## La2NiSn4 (Amm2)
r²SCAN results
average volume per atom: 26.4 Å³/atom

## CaAuSi2 (P21/m)
r²SCAN results
average volume per atom: 19.6 Å³/atom

## In5N2P2As (R3m)
GGA-PBEsol results
average volume per atom: 21.6 Å³/atom

## Mg2VN3 (Cmc21)
GGA-PBEsol results
average volume per atom: 11.9 Å³/atom

## VS (Pnma)
LDA results
average volume per atom: 12.8 Å³/atom
lab value: volume 14.11 Å³/atom (diffraction)

## Zr5N2 (C2/c)
r²SCAN results
average volume per atom: 17.3 Å³/atom

## beta-dichromium nitride, [1-100] axis strained uniaxially by +3%
PET-OMat-S (machine-learned potential) results
average volume per atom: 9.7 Å³/atom
lab value: unstrained Cr2N (P-31m): volume 9.97 Å³/atom (diffraction)

## KMoO3 (Cmmm)
r²SCAN results
average volume per atom: 13.2 Å³/atom

## BaIrNiAs2 (I-4m2)
GGA-PBEsol results
average volume per atom: 20.1 Å³/atom

## Ta5N6 (P6_3/mcm)
r²SCAN results
average volume per atom: 11.0 Å³/atom
lab value: volume 10.92 Å³/atom (diffraction)

## VNi (P4/mmm)
HISS results
average volume per atom: 11.3 Å³/atom

## α-Ti (P63/mmc)
r²SCAN results
average volume per atom: 17.3 Å³/atom
lab value: volume 17.64 Å³/atom (diffraction)

## HfV5W2 (I4/mmm)
PET-MAD-S 1.6 (machine-learned potential) results
average volume per atom: 15.0 Å³/atom

## AgHgGe2O6 (C2/c)
r²SCAN results
average volume per atom: 13.9 Å³/atom

## monoclinic TiO (C2/m), no spin
r2SCAN+U results
average volume per atom: 10.8 Å³/atom
lab value: TiO (C2/m): volume 10.80 Å³/atom (diffraction)

## Sr2PtGa (Amm2)
r²SCAN results
average volume per atom: 29.0 Å³/atom